First-principles data

| Formula | Symmetry | Case | Method | Result | observed |
|---|---|---|---|---|---|
| Na4NiPtSe4 | Cm | - | GGA-PBEsol | a-axis lattice constant 10.75 Å; unit-cell parameter b 3.599 Å; lattice parameter c 11.22 Å; density ρ 5.064 g/cm3; average distance from each atom to its closest neighbor 2.621 Å; β (conventional cell) 90.04 ° | - |
| lithium trihydrogen selenite | Pc | - | r²SCAN+D3 | a-axis lattice constant 5.400 Å; unit-cell parameter b 7.831 Å; lattice parameter c 7.069 Å; β 122.57 ° | - |
| MgFe2O4 | Imma | - | B3LYP | a-axis lattice constant 5.953 Å; unit-cell parameter b 5.962 Å; lattice parameter c 8.401 Å | - |
| HfAu3 | Pmmn | - | LAK | a-axis lattice constant 4.887 Å; unit-cell parameter b 6.218 Å; lattice parameter c 4.990 Å | - |
| MoTaS2Se2 | P-6m2 | +0.8% biaxial strain in the (0001) plane | r²SCAN+D3(BJ) | a-axis lattice constant 3.338 Å; lattice parameter c 12.55 Å; density ρ 6.843 g/cm3; average distance from each atom to its closest neighbor 2.501 Å; shortest Ta nearest-neighbour distance 2.471 Å; longest Ta bond length in the first coordination shell 2.471 Å | - |
| Ru3Ga2B2 | Cmmm | - | r²SCAN | a-axis lattice constant 3.041 Å; unit-cell parameter b 17.85 Å; lattice parameter c 2.915 Å; density ρ 9.744 g/cm3; average distance from each atom to its closest neighbor 2.253 Å; shortest Ru nearest-neighbour distance 2.268 Å | - |
| hexagonal rhenium diboride | - | - | HSEsol | a-axis lattice constant 2.876 Å; lattice parameter c 7.420 Å | a = 2.899, c = 7.475 Å (powder, 300 K, X-ray diffraction) |
| BiCu3O2(SeO3)2Cl francisite | - | - | r²SCAN | a-axis lattice constant 6.323 Å; unit-cell parameter b 9.664 Å; lattice parameter c 7.272 Å | a = 6.354, b = 9.63, c = 7.22 Å (diffraction, on the paper's own axes) |